Calculated properties

- O'3-sodium nickelate: PBE+D3 isotropic modulus of rigidity 70.1 GPa, orientation-averaged Young's modulus 176 GPa, Poisson's ratio (polycrystalline average) 0.256, C11 179 GPa, C12 89.6 GPa, C13 61.6 GPa
- zircon-type LuPO4 in I41/amd: PBE0 isotropic modulus of rigidity 72.9 GPa, orientation-averaged Young's modulus 189 GPa, Poisson's ratio (polycrystalline average) 0.296, C11 284 GPa, C12 30.5 GPa, C13 103 GPa [observed: shear modulus 73.3 GPa (Hill average of elastic constants measured by Brillouin scattering), Young's modulus 192.1 GPa (Hill average of elastic constants measured by Brillouin scattering), Poisson's ratio 0.31 (Hill average of elastic constants measured by Brillouin scattering), C11 320 GPa (Brillouin scattering), C12 36 GPa (Brillouin scattering), C13 115 GPa (Brillouin scattering)]
- TiP-type molybdenum monocarbide: r2SCAN isotropic modulus of rigidity 139 GPa, orientation-averaged Young's modulus 369 GPa, Poisson's ratio (polycrystalline average) 0.324, C11 538 GPa, C12 167 GPa, C13 316 GPa [observed: MoC (hexagonal): Poisson's ratio 0.204]
- chalcopyrite copper gallium selenide: AM05 isotropic modulus of rigidity 31.3 GPa, orientation-averaged Young's modulus 81.5 GPa, Poisson's ratio (polycrystalline average) 0.300, C11 94.4 GPa, C12 54.5 GPa, C13 54.9 GPa
- K2NiF4-type SRO214: PBEsol isotropic modulus of rigidity 67.9 GPa, orientation-averaged Young's modulus 177 GPa, Poisson's ratio (polycrystalline average) 0.306, C11 261 GPa, C12 148 GPa, C13 75.8 GPa [observed: shear modulus 66.8 GPa (a Voigt average, at room temperature, from the elastic constants, on a single crystal), C11 232 GPa (single crystal, 300 K, resonant ultrasound spectroscopy), C12 106 GPa (single crystal, 300 K, resonant ultrasound spectroscopy), C13 85 GPa (tetragonal layered perovskite, single crystal, 4 K, resonant ultrasound spectroscopy)]
- Ba4Ru3O10 in No. 64: rev-vdW-DF2 isotropic modulus of rigidity 46.0 GPa, orientation-averaged Young's modulus 121 GPa, Poisson's ratio (polycrystalline average) 0.313, C11 178 GPa, C12 75.5 GPa, C13 70.0 GPa
- zinc gallium oxide spinel: r2SCAN isotropic modulus of rigidity 87.2 GPa, orientation-averaged Young's modulus 228 GPa, Poisson's ratio (polycrystalline average) 0.308, C11 271 GPa, C12 161 GPa, C13 161 GPa [observed: Young's modulus 227 GPa (polycrystal)]